Calculated properties

r2SCAN+rVV10 gives vacancy-ordered double perovskite cesium hexabromoplatinate a d$_{NN}$(Pt–Br) of 2.49 Å and a d$_{NN}$(Cs–Br) of 3.75 Å.
MACE-MPA-0 (machine-learned potential) gives TaMo2O8 [C2/m] a G$_{VRH}$ of 22.65 GPa, an aggregate Young's modulus Y (VRH) of 54.79 GPa, a Hill-averaged Poisson ratio of 0.209, an isotropic aggregate V$_P$ of 3.665 km/s, a polycrystalline transverse sound velocity of 2.223 km/s and a θ$_D$ from elastic constants of 287.3 K.
HSE06 gives Ca$_6$N$_3$Br$_2$Cl [P$\bar{3}$m1] a calculated band gap of 3.5 eV.
PBEsol+DMFT at 600 K with a fixed double counting, paramagnetic predicts that LuFeAl2 [Cmcm] (double counting: fixed, bands: pbesol, kelvin: 600) has a paramagnetic DMFT band gap of 0.0 eV, a m*/m$_{DFT}$ from DMFT of 1.73, a linear specific-heat coefficient γ (DMFT, per f.u.) of 19.8 mJ/(mol K²), a maximum persistent local magnetic moment along one axis in the paramagnetic state (DMFT) of 0.91 Bohr magnetons and a maximum root-mean-square z component of the instantaneous local moment in DMFT of 1.92 Bohr magnetons.
r2SCAN+rVV10 gives InSnAs [Imm2] a net magnetic moment μ of 0.0 μB per atom.
r2SCAN gives La$_2$NiRh [Amm2] a reflectivity for light of wavelength 450 nm of 55 %, a reflectivity for light of wavelength 550 nm of 58 %, a reflectivity for light of wavelength 633 nm of 58 % and a reflectivity for light of wavelength 650 nm of 57 %.
In the lab, FeS2 (Pa-3) shows an electronic permittivity of 19.8 (298 K). In the lab, FeS2 (pyrite type, Pa-3) shows a refractive index of 2.5 (at 496 nm). HSE06 predicts that marcasite FeS2 [Pnnm] has an ion-clamped dielectric constant of 10.4, a refr. index of 3.23, a birefringence of 0.361, a sub-bandgap reflectance of 0.278 and an electronic polarizability volume of 7.32 Å³ per formula unit.
r2SCAN gives CaAg$_2$Au [P2$_1$/c] a Ca 3d PDOS at E$_F$ (states/eV/Ca atom) of 0.36, an Ag 4d PDOS at E$_F$ (states/eV/Ag atom) of 0.030 and an Au 5d PDOS at E$_F$ (states/eV/Au atom) of 0.049.
G0W0 from r2SCAN gives BaY2O4 [Pnma] (start: r²SCAN, carriers: electrons) a smallest principal electron effective mass (G₀W₀) of 0.38 m₀, a maximum eigenvalue of the G0W0 electron effective mass tensor of 1.14 m₀, an assured electron DOS mass m$_{de}$ from one-shot GW of 0.71 m₀, an electron complexity factor (G0W0) of 1.2 and an assured Fermi surface complexity factor for electrons from G0W0 of 1.2.
Experiment gives CrI2 (Cmc21) an ordered moment of 2.95 μB (for Cr, 8 K, time-of-flight neutron powder diffraction). HSE06 predicts that chromium diiodide (CrI$_2$) [C2/m] has a max abs(m) in Cr atomic spheres of 3.71 Bohr magnetons.
r2SCAN gives KCeCu$_2$P$_2$ [P$\bar{3}$m1] a μ$_{0M}$ of 0.092 T and a degree of spin polarisation at the Fermi energy of 69 %.
r2SCAN with spin–orbit coupling gives ThSe$_2$Br$_2$ [C2/m] a r2SCAN band gap with spin-orbit coupling of 1.64 eV.
r2SCAN gives Na$_3$Sc$_2$InSe$_6$ [C2/m] an average electron effective mass of 0.71 m₀.
HSE06 gives CuSnGeTe$_3$ [P2$_1$/m] a calculated band-gap energy (incl. SOC) of 0.00 eV.
r2SCAN with HSE06 band edges gives a phosphorus vacancy (V$_{P}$) in Mg$_2$SnGeP$_4$ [I$\bar{4}$] a zero-phonon line (ZPL) for hole capture at q = -1 of 1.21 eV, a Franck-Condon shift d$_{FC}$ for capture of a hole by a center of charge -1 of 0.28 eV, an average phonon energy for hole capture in charge state -1 of 24 meV, a lower-bound Huang-Rhys factor for capture of a hole by the defect with charge -1 of 11.9, a classical energy barrier for hole capture by multiphonon emission at charge -1 of 0.77 eV and a photoluminescence peak energy for radiative recombination of a valence-band hole with the defect in charge state -1 of 0.93 eV.
r2SCAN predicts that NaBaScSi$_2$O$_7$ [P2$_1$/m] has a shear modulus of 47 GPa and a modulus of elasticity in tension of 122 GPa.
r2SCAN with spin–orbit coupling gives YPSe$_4$ [P$\bar{1}$] an undoped electrical conductivity over relaxation time at 900 K of 0.0013 ×10¹⁸ per Ω m s.
r2SCAN predicts that Ag$_4$AsSe$_5$ [I4] has a ρ × λ (worst axis) of 19.3 ×10⁻¹⁶ Ω m².
r2SCAN+rVV10 shifted to the HSE06 gap predicts that NaPb$_2$BiCl$_8$ [P2/m] has a static refractive index n(0) of 1.99, an ion-clamped dielectric constant of 3.94, an index of refraction at 589 nm of 2.06, a long-wavelength birefringence of 0.033, an optical birefringence at 589 nm of 0.031 and an Abbe number of 18.
HSE06 gives LiRhSi$_2$ [P2$_1$/m] (on the lattice of MgRhSi2) a near-Fermi-level density of states (DOS, window half-width ≈ 0.2 eV) of 0.260 states/eV per atom.
r2SCAN with spin–orbit coupling gives holes in YIn(PO4)2 [I-4m2] a maximum S²σ/τ at 300 K of 11 ×10¹⁰ W/(m K² s), a maximum S²σ/τ at 600 K of 32 ×10¹⁰ W/(m K² s) and a maximum S²σ/τ at 900 K of 44 ×10¹⁰ W/(m K² s).
r2SCAN+rVV10 predicts that Pd(O$_2$)Cl$_2$ [P$\bar{1}$] has a hole effective mass at 11° from the normal to the ac plane of 1.2 m₀ and a hole effective mass m$_h$* at 5° from [100] of 2.9 m₀.
r2SCAN gives CuAuAl2S4 [I-42m] a maximum phonon frequency of 489 cm^-1, a maximum ω$_{LO}$(Γ) of 486 cm^-1, a centroid of the phonon DOS of 233 cm^-1, a Debye characteristic temperature from the first moment of the phonon spectrum of 448 K, a width of the largest phonon bandgap of 43 cm^-1 and a zero-point energy of 43.4 meV atom⁻¹.
LDA predicts that Mg4Zn2S4TeSe [Cm] (+3% shear strain between [001] and [010]) has a strain energy E$_s$ of 1.041 meV atom⁻¹ and a shear stress component of 0.489 GPa.